We ran r2SCAN+rVV10 on ordered Hg$_{0.75}$Cd$_{0.25}$Te (P$\bar{4}$3m, #215) (remark: without LO-TO splitting) and found that its highest zone-center phonon is 146 cm⁻¹.
We ran r2SCAN+D3(BJ) on PdSe2Br2Cl4 (P-1) (remark: without LO-TO splitting) and found that its highest zone-center phonon is 389 cm⁻¹.
When scheelite-type lutetium orthovanadate is calculated with DFT-r2SCAN (remark: without LO-TO splitting), the highest zone-center phonon is 843 cm⁻¹. Measurements on it find a highest zone-centre phonon of 830 cm⁻¹ (Raman).
When chalcopyrite BeSnAs$_{2}$ is calculated with DFT-r2SCAN (remark: without LO-TO splitting), the highest zone-center phonon is 517 cm⁻¹.